First-principles data

Crystal & Space group & System & Theory & Volume [Å³/atom] & lab value \\
\hline
GdGaAl & No. 44 & - & DFT (r2SCAN) & 20.9 & - \\
VBr4 & Cmc21 & - & r²SCAN+U+rVV10 & 33.4 & - \\
ZnB2O4 & No. 5 & - & r²SCAN+D4 & 9.6 & - \\
NaAlSi2C3 & P63/mmc & - & r²SCAN+rVV10 & 11.4 & - \\
Cs2AuNbS4 & No. 11 & - & r²SCAN+rVV10 & 31.5 & - \\
MgS & F-43m & - & PET-MAD-S 1.6 (machine-learned potential) & 22.7 & MgS (Fm-3m): volume = 17.61 Å³/atom (diffraction) \\
KTbCr2O8 & No. 19 & - & DFT (r2SCAN) & 14.7 & - \\
WS2 & Pma2 & - & DFT (PBE) & 22.9 & WS2 (R3m): volume = 17.74 Å³/atom (diffraction) \\
laitakarite (Bi4Se3) & R-3m & - & DFT (PBE) & 31.8 & volume = 30.08 Å³/atom (diffraction) \\
Ni3As2Se2 & P-3m1 & - & DFT (r2SCAN) & 16.4 & - \\
TiWMoAl & No. 216 & - & SevenNet-l3i5 (machine-learned potential) & 15.7 & - \\
NiGa & R-3m & - & PET-OMAD-S (machine-learned potential) & 11.9 & NiGa (Pm-3m): volume = 12.09 Å³/atom (diffraction) \\
CuHg4 & No. 229 & - & DFT (r2SCAN) & 23.6 & - \\
HfZrCN & No. 156 & - & PET-MAD-S 1.6 (machine-learned potential) & 12.3 & - \\
3C-GaP & - & -0.8% (001) biaxial strain & DFT (PBEsol) & 19.9 & unstrained GaP (F-43m): volume = 20.24 Å³/atom (diffraction) \\
TiO2-B & - & - & DFT (r2SCAN) & 11.9 & TiO2 (P42/mnm): volume = 10.38 Å³/atom (diffraction) \\